Simulation summary

Cu<sub>2</sub>S<sub>4</sub>TaTl (space group Ama2), (010) surface
functional: r²SCAN
VBM depth below vacuum: 5.23 eV

STeZn<sub>2</sub> (space group I-42d)
functional: Stillinger-Weber (force field)
cell volume per atom: 24.2 Å3/atom

rhombohedral Bi<sub>2</sub>Te<sub>3</sub>
functional: GGA-PBE
B<sub>0</sub>: 14 GPa
expt.: bulk modulus = 32.5 GPa (alpha, rhombohedral tetradymite)

Pt<sub>4</sub>W (space group I4/m)
functional: SevenNet-l3i5 (machine-learned potential)
elastic constant C<sub>44</sub>: 101.2 GPa
Poisson's ratio (Hill): 0.368
aggregate compressional wave velocity V<sub>P</sub>: 4.389 km/s
aggregate shear-wave velocity V<sub>S</sub>: 2.006 km/s
Debye characteristic temperature from elastic data: 269.8 K

C<sub>2</sub>H<sub>2</sub>CdIN<sub>3</sub>S (space group Pbcn)
functional: r2SCAN+rVV10
theoretical bandgap: 3.75 eV

BaBrO<sub>4</sub>Os (space group C2/m), 189Os Mössbauer spectrum
functional: r2SCAN+rVV10
Os Mössbauer isomer shift with respect to the ¹⁸⁹Ir source: -2.44 mm/s

Ge<sub>3</sub>Nb<sub>10</sub>Sn<sub>3</sub> (space group Fmm2)
functional: r²SCAN
imaginary dielectric function ε<sub>2</sub> (interband only) at 0.5 eV: 71
imaginary dielectric function ε<sub>2</sub> (interband only) at 0.75 eV: 52
imaginary dielectric function ε<sub>2</sub> (interband only) at 1 eV: 39
imaginary dielectric function ε<sub>2</sub> (interband only) at 1.25 eV: 32
imaginary dielectric function ε<sub>2</sub> (interband only) at 1.5 eV: 28
imaginary dielectric function ε<sub>2</sub> (interband only) at 2 eV: 23

ZrGe (space group Pnma), Zr 3d core level, reference: zirconium, in space group 194
functional: r²SCAN
electron binding energy with the Fermi level taken as zero: 179.36 eV
chemical shift of the core level: 0.56 eV
initial-state contribution to the core-level shift: 0.40 eV
final-state contribution to the CLS: 0.16 eV

sulvanite Cu3VS4 (space group P-43m), at 300 K
functional: r²SCAN
cutoff frequency for 50% of the phonon heat transport: 35 1/cm
cutoff frequency for 90% of the phonon heat transport: 76 1/cm

Al<sub>3</sub>AsNP (space group Imm2)
functional: PBEsol on HSE06 bands + SOC
spherically averaged electron mobility μ<sub>n</sub> (300 K): 948.1 cm2/V·s
300 K electron mobility averaged within the strain plane: 801.8 cm2/V·s
Tr(μ<sub>h</sub>)/3 at T = 300 K: 60.81 cm2/V·s
μ<sub>h</sub> (strain-plane average, 300 K): 80.05 cm2/V·s
hole mobility μ<sub>h</sub> normal to the plane of strain at 300 K: 22.34 cm2/V·s

Pt<sub>2</sub>SiY (space group Pnma), (101) surface, Y termination above Y and Pt<sub>2</sub>Si
functional: r²SCAN
outward relaxation of surface Y atoms relative to the slab center: -0.14 angstrom

NiAs-type NbS (space group P63/mmc)
functional: r²SCAN
remark: metallic, and in good metals electrons carry most of the heat
PBEsol Wiedemann-Franz electronic thermal conductivity κ<sub>el</sub> at 300 K: 21 W/m-K
Pugh ratio (K/G): 1.82
compressional wave velocity: 6.99 km/s
transverse sound velocity: 3.94 km/s
mean sound speed: 4.38 km/s
θ<sub>D</sub>: 522 K
minimum lattice contribution to the thermal conductivity: 1.3 W/m-K

Fe<sub>5</sub>Sn (space group C2/m)
functional: r²SCAN
N(E<sub>F</sub>): 0.47 per eV per atom

In<sub>2</sub>NbZr (space group P4/mmm)
functional: r²SCAN
real part of the relative permittivity at 633 nm: 1.5
imaginary part of the dielectric function at 633 nm: 16

MgZnO2 (space group P3m1), (11-20) surface, ending in MgZnO2 over MgZnO2
functional: r²SCAN
isotropic part of the surface stress tensor (positive for tension): 1.3 N/m

Co8Ge (space group I4/mmm), (110) surface, ending in 3 Co over 3 Co
functional: r²SCAN
work function φ: 4.31 eV